First-principles data

1. rock-salt HfC (space group Fm-3m), pH: 7: a Pourbaix diagram (r2SCAN, with tabulated energies of ions and oxides) thermodynamic driving force for aqueous decomposition at pH 7 and a potential of 1.23 V 6.74 eV atom⁻¹, dissolved plus gaseous atom fraction on an O- and H-free basis (pH = 7, E = 1.23 V) 50 %, PBR based on oxygen-containing solid products (pH 7, 1.23 V) 1.4